| formula | space group | system | theory | remark | result | measured |
|---|---|---|---|---|---|---|
| Mo2AlSi3 | P4mm | - | DFT-r2SCAN | - | average volume per atom 13.8 A^3/atom | - |
| orthorhombic perovskite BaTiO₃(010) with a SrTl(110) overlayer | - | - | r²SCAN+rVV10 | - | shortest interatomic distance across the interface 2.47 Å; dipole-induced potential shift at the interface -0.462 eV | - |
| WNb₃Ba₂O₁₂ | R3̄m | - | r²SCAN+U | - | absolute value of the spin moment μS at the W site (SOC included) 0.42 μB | - |
| IrBaSiO₆ | P312 | uniaxially strained by +2% along [112̄0], zero transverse strain | DFT-PBEsol | doubtful | lowest Γ-point phonon frequency excluding acoustic modes (imaginary reported as negative) 79.08 cm-1 | - |
| HfSi₂O₆ | C2/c | (111̄) surface, outermost layer O, subsurface Si, from the bulk band edges | DFT-r2SCAN | - | surface ionization potential (IP) 8.72 eV | - |
| Rb10Au4Se | R-3m | - | DFT-r2SCAN | - | ρλ product along the least favorable axis 164 ×10⁻¹⁶ Ω m²; spin polarization of the current -7 % | - |
| UBa₂Cs₃Te₆ | C2/m | - | r²SCAN+rVV10 | - | convex hull distance ΔE_hull 11 meV per atom; cohesive energy 3.82 eV atom⁻¹; ρ 5.17 g cm⁻³; formation energy with SOC -1.507 eV atom⁻¹ | - |
| TaPbF₇ | P2₁/m | - | DFT-r2SCAN | - | first-order pressure coefficient of the electronic gap -57.8 meV/GPa; calculated derivative of the band gap with respect to ln V 3.16 eV; calculated rate of change of the minimum vertical gap with the natural logarithm of volume 3.19 eV; bulk modulus under hydrostatic loading 54.7 GPa | - |
| K4CdCl6 | R-3c | +1.5% biaxial strain in the (0001) plane | DFT-r2SCAN | - | average volume per atom 29.3 A^3/atom | unstrained K4CdCl6 (R-3c): volume 27.64 Å³/atom (diffraction) |
| TaTi₈ | I4/mmm | - | DFT-r2SCAN | - | interband part of Im ε(ω) at a photon energy of 3 eV 17; interband part of Im ε(ω) at a photon energy of 5 eV 6.4 | - |
| CoFeP₂ | P2₁/m | - | DFT-r2SCAN | - | total magnetic moment per atom 0.00 μB per atom | - |
| SnCs₂Cl₅I | I4mm | at the lattice parameters of Cs₂GeCl₅I | DFT-PBEsol | without LO-TO splitting | ω_max(Γ) 293 cm-1 | - |
| Ga₂Se₃(010) on ZnGeAs₂(110) | - | - | r²SCAN+rVV10 with HSE06 band edges | - | band offset VBM(Ga₂Se₃) − VBM(ZnGeAs₂) -1.12 eV; band offset CBM(Ga₂Se₃) − CBM(ZnGeAs₂) -0.08 eV | - |
| osmium oxytetrafluoride | P2₁2₁2₁ | - | r²SCAN+rVV10 | - | calculated E_gap 0.95 eV | - |
| silver(I) permanganate | P2₁/c | oxygen vacancy defect, 4e site (0.2, 0.65, 0.09) | r²SCAN with HSE06 band edges | further charges may be stable | ZPL energy for electron capture by the +2 charge state 1.18 eV; relaxation energy for electron capture in charge state +2 0.11 eV; peak emission energy Eem for electron capture at charge +2 (if radiative) 1.08 eV; emission linewidth at 300 K for electron capture by the +2 charge state 0.17 eV | - |
| IrSrSi | P4/nmm | (100) surface, d_slab = 8.2 Å | DFT-HSE06 | - | calculated E_gap 0.00 eV | - |
| Cd3BeS4 | P-43m | Cl on S's site, in the growth that favours it most | r²SCAN with HSE06 band edges | further charges may be stable | defect formation energy E^f for a mid-gap Fermi level -0.05 eV | - |
| GaSe/SnSe₂ vdW heterojunction | - | - | HSE06 with r²SCAN's spin-orbit shift | - | calculated band gap Eg of SnSe₂ 1.45 eV; calculated band gap Eg of GaSe 2.98 eV | - |
| ordered CaIn₂.₅Ga₀.₅ | I4/mmm | - | DFT-r2SCAN | - | electric field gradient (EFG) Vzz at calcium nuclei 0.14 ×10²¹ V/m²; Ca quadrupolar asymmetry parameter ηQ 0.74; magnitude of the Ca quadrupole coupling constant 0.134 MHz; highest NQR transition frequency for Ca 0.027 MHz; electric field gradient (EFG) Vzz at gallium nuclei 4.09 ×10²¹ V/m²; Ga quadrupolar asymmetry parameter ηQ 0.00 | - |
| Nb₄SrO₆ | P4/mmm | - | DFT-PBEsol | - | ρ 6.64 g cm⁻³; decomposition energy ΔEd (compound minus competing phases) 30 meV per atom; total DOS at the Fermi energy 0.23 per eV per atom | - |
| ZnBe3Se4 | I-42m | temperature: 300 | r²SCAN+rVV10 | - | lattice contribution to the thermal conductivity at 300 K, maximized over direction (Boltzmann equation, r2SCAN functional) 27.02 W/(m K); Tr(κL)/3 of the isotopically pure material at 300 K (BTE, r2SCAN functional) 30.44 W/(m K); r2SCAN BTE 4ph share of heat-carrying phonon scattering at T = 300 K 6.1 %; MFP below which phonons contribute 50% of κ_lat at 300 K (r²SCAN, BTE) 180.5 nm; r2SCAN phonon thermal conductivity in the a direction at 300 K from Boltzmann transport theory 27.02 W/(m K); b-axis κl at T = 300 K obtained by solving the BTE with the r²SCAN functional 27.02 W/(m K) | - |
| CsIO3 | Pmn21 | (100) surface, 13.1 Å film | DFT-HSE06 | - | calculated E_gap 4.78 eV | bulk CsIO3 (R3m): band gap 4.2 eV (powder) |
| BiPtTe | Pmn2₁ | - | DFT-r2SCAN | - | lowest Γ-point phonon frequency excluding acoustic modes (imaginary reported as negative) 54.85 cm-1 | - |
| WCu₂Te₄ | P4̄2m | temp. 300 K | r²SCAN+rVV10 | - | median vg (heat carriers, lowest-κ direction) 0.90 km s⁻¹; κ-weighted median phonon lifetime for transport along the least conductive direction 46 ps | - |
| Sb3NS3 | P63/m | - | r²SCAN+rVV10 | - | mean Bader atomic volume of antimony 22.3 Å^3; mean Bader atomic volume of nitrogen 15.3 Å^3; mean Bader atomic volume of sulfur 28.1 Å^3 | - |
| Sc₈C₄O | R3̄m | - | DFT-r2SCAN | - | electron population outside the atomic regions per formula unit 1.89 | - |
| ZnIr₂Sr | R3̄m | - | DFT-r2SCAN | - | interband part of Im ε(ω) at a photon energy of 0.5 eV 70; interband part of Im ε(ω) at a photon energy of 0.75 eV 66; interband part of Im ε(ω) at a photon energy of 1 eV 38; interband part of Im ε(ω) at a photon energy of 1.25 eV 17; interband part of Im ε(ω) at a photon energy of 1.5 eV 9.5; interband part of Im ε(ω) at a photon energy of 2 eV 9.9 | - |
| GaInTeSe | P3m1 | - | r²SCAN+rVV10 | - | DOS effective mass md* of the conduction band 0.18 m_0; effective density of states at the conduction band edge at 300 K 1.9e+18 cm^-3; energy separation between the two lowest conduction bands 2.70 eV; hole effective mass 0.30 m_0; hole density-of-states effective mass 1.1 m_0; hole effective density of states (Nv) at 300 K 2.8e+19 cm^-3 | - |
| BaBeSiO4 | Cm | holes | HSE06 + spin-orbit coupling | - | absolute Seebeck coefficient S(T = 600 K) at doping level N = 1e+18 cm⁻³ 761 μV/K; absolute Seebeck coefficient S(T = 600 K) at doping level N = 1e+19 cm⁻³ 563 μV/K; absolute Seebeck coefficient S(T = 600 K) at doping level N = 1e+20 cm⁻³ 366 μV/K; absolute Seebeck coefficient S(T = 600 K) at doping level N = 1e+21 cm⁻³ 175 μV/K | - |
| SnGaAuS₄ | I4̄ | - | DFT-HSE06 | doubtful: it includes the strain energy of another functional's geometry | formation enthalpy -0.44 eV atom⁻¹ | - |
| PaLiRbS₃ | P2₁/m | - | r²SCAN+rVV10 | - | conduction-band effective mass along b 6.0 m_0; electron mass in a direction 3° away from the perpendicular to the b–c plane 31 m_0 | - |
| Pt₂Se₂ClF₃ | P1 | - | r²SCAN+rVV10 | - | lowest Γ-point phonon frequency excluding acoustic modes (imaginary reported as negative) 68.71 cm-1 | - |